Computed values

At the r2SCAN level, Ti2VSi2 (P4/mbm) (uniaxial strain ε = +1% along [110]) shows a lowest optical phonon at the zone centre (negative if imaginary) of 147.7 cm⁻¹.
At the r2SCAN+rVV10 with HSE06 band edges level, a tetragonal YSi2 (001)/cubic Ag2O (110) stack (remark: this method failed a lab check: a barrier's change between two metals on one substrate) shows an electron barrier of 0.201 eV and a hole barrier of 0.829 eV.
At the r2SCAN level, HgZnS2 (Pmn2_1) shows a field gradient Vzz (Zn) of -0.55 ×10²¹ V/m², a field gradient's asymmetry (Zn) of 0.64, a quadrupole coupling size (Zn) of 1.63 MHz and a highest NQR line (Zn) of 0.459 MHz.
According to HSE06, Fe3Ge (Fm-3m) (remark: doubtful: the run may have ended in a false, metastable or unconverged electronic or spin state) has a lowest optical phonon at the zone centre (negative if imaginary) of 164.9 cm⁻¹.
At the PBEsol level, BGa3P3Sb (P3m1) shows a bulk modulus of 80 GPa.
At the r2SCAN+rVV10 level, Na2Ca3CeSe6 (C2/m) shows a mean Bader basin volume (Na) of 9.3 Å³, a mean Bader basin volume (Ca) of 13.8 Å³, a mean Bader basin volume (Ce) of 19.6 Å³ and a mean Bader basin volume (Se) of 38.0 Å³.
At the r2SCAN+rVV10 level, C12H8FN3 (P-1) shows a volume of 9.4 Å³/atom. In the lab, C12H8FN3 (P-1) shows a volume of 9.83 Å³/atom (120 K, diffraction).
At the LDA level, a (101)-oriented Zr4CoPt surface (P4/mcc) (8.3 Å slab) shows a work function of 3.25 eV.
According to r2SCAN, Ag2GaAl (Pmm2) (remark: metallic, and in good metals electrons carry most of the heat) has a bulk over shear modulus of 2.68, a longitudinal sound speed of 4.26 km/s, a transverse sound speed of 2.13 km/s, a mean sound speed of 2.38 km/s, a Debye temperature of 278 K and a minimum lattice thermal conductivity of 0.73 W/(m K).
At the r2SCAN+rVV10 with HSE06 band edges level, Rb3Pr3P4S16 (P-1) shows a p type limit above valence band of 0.55 eV and a n type limit below conduction band of 1.05 eV.
At the HSE06 level, Gd3FeO6 (Cmc2_1) (remark: the magnetic order is undecided) shows a net moment of 0.90 μB/atom.
According to r2SCAN+rVV10 shifted to the HSE06 gap, C10H9NO3S (P-1) has a refractive index at long wavelengths of 1.75, an electronic permittivity of 3.07, a refractive index at 589 nm of 1.79, a birefringence at long wavelengths of 0.313, a birefringence at 589 nm of 0.352 and a Abbe number of 24.
According to MACE-MPA-0 (machine-learned potential), Nb3Rh (Pm-3n) (+1% biaxial strain in the (111) plane) has an energy relative to the unstrained cell of 2.877 meV/atom and a mean in-plane stress, positive in tension of 2.647 GPa.
According to r2SCAN, LaIrIn2 (Cmcm) has a percent change of axes for 1 percent of volume (a) of 0.15, a percent change of axes for 1 percent of volume (b) of 0.37 and a percent change of axes for 1 percent of volume (c) of 0.48.
At the r2SCAN level, Ca2AgNiN2 (Pmmm) shows a unscreened plasma energy of free electrons of 3.25 eV, a least unscreened plasma energy over polarisations of 0.75 eV, a lowest plasmon of 10.98 eV, an interband onset of 1.10 eV, a sunlight absorbed by an opaque piece of 63 % and a daylight through a 10 nm film of 60 %.
According to HSE06 with spin–orbit coupling, free carriers (electrons) in cesium hexachlorozirconate (Fm-3m) has a highest power factor over relaxation time (300 K) of 22 ×10¹⁰ W/(m K² s), a highest power factor over relaxation time (600 K) of 26 ×10¹⁰ W/(m K² s) and a highest power factor over relaxation time (900 K) of 26 ×10¹⁰ W/(m K² s).
According to LDA, the (100) surface of Rh2In2Sn (P4/mbm) (10.6 Å film) (remark: doubtful: it includes the strain energy of another functional's geometry) has a surface energy of 1.46 J/m2.
At the r2SCAN+rVV10 level, CaLuAuTe3 (P2_1/m) shows a band centre from the valence band top (filled shells, Te 5s) of -11.42 eV, an electrons per atom (filled shells, Te 5p) of 4.8 and a band centre from the valence band top (filled shells, Te 5p) of -2.84 eV.
At the r2SCAN level, shimazakiite-4O (calcium pyroborate) (T = 600 K) shows a median free path (heat carriers) of 9.4 nm, a median speed (heat carriers) of 3.3 km/s and a median lifetime (heat carriers) of 2.6 ps.
According to r2SCAN, Nb at infinite dilution in hcp ruthenium metal (remark: it replaces Ru) has a heat of solution from its element of -0.53 eV, a heat of solution at saturation of 0.25 eV, a change of volume of 4.1 Å³ per solute atom and a strongest binding with a neighbouring vacancy of 0.21 eV.
At the r2SCAN+rVV10 and r2SCAN level, SiNF (Pmn21) shows a largest longitudinal e of 0.25 C/m², a largest longitudinal d of 1.1 pC/N, a largest shear d of 2.9 pC/N, a size of hydrostatic d of 1.4 pC/N, a largest longitudinal g of 19.4 mV m/N and a largest thickness coupling k2 of 0.4 %.
According to HSEsol, Zr2CoIr3In2 (C222) has a volume of 16.2 Å³/atom.
At the r2SCAN+U level, BaMn2O3 (Immm) (at 600 K) shows a frequency below which heat is carried in 100 nm grains (50%) of 79 cm-1 and a frequency below which heat is carried in 100 nm grains (90%) of 309 cm-1.
According to r2SCAN, CrMnCo4 (C2/m) has a mean Bader charge (Cr) of 0.62 e, a mean Bader charge (Mn) of 0.38 e and a mean Bader charge (Co) of -0.25 e.
According to PBEsol, PtAgCuAl (P4_2/mmc) has a lattice constant a of 3.981 Å, a density of 11.52 g/cm³ and a mean distance to the nearest neighbour of 2.676 Å.
At the r2SCAN shifted to the HSE06 gap level, NaAg3TiS4 (P-43m) shows a direct absorption at 589 nm of 0.00 per μm and an efficiency of an ideal solar cell 0.5 μm thick by direct absorption of 4.6 %.
According to r2SCAN+U, Li8MnO6 (R-3) has a net moment of 0.20 μB/atom.
At the HSE06 level, FrYTe2 (P6_3/mmc) shows a mean electron mass of 0.46 m_e.
According to r2SCAN with HSE06 band edges, N on O's site in Y4Al2O9 (P21/c) (site 4e at 0.11 0.74 0.54) has an emission width at 300 K (electron capture at charge 0) of 0.75 eV.
According to r2SCAN+rVV10, RbCoNpS3 (P2_1/m) has an energy above hull of 18 meV/atom, a cohesive energy of 4.76 eV/atom, a density of 5.10 g/cm³ and a formation energy with spin-orbit coupling of -1.417 eV/atom.
According to r2SCAN, Sr2Sn(OH)8 (P2_1/c) has an energy of formation of -1.70 eV/atom.
At the r2SCAN+U level, Sr4CoSbO8 (Cmmm) shows a mean electron mass of 19.00 m_e.